At the r²SCAN with the coupling to phonons level, 1T-cobalt ditelluride shows a Sommerfeld coefficient γ in r2SCAN of 4.75 mJ/(mol K²). Experiment gives CoTe2 (Pnnm) a Sommerfeld coefficient of 12.45 mJ/(mol K²) (below 7 K, from the heat capacity, on a single crystal).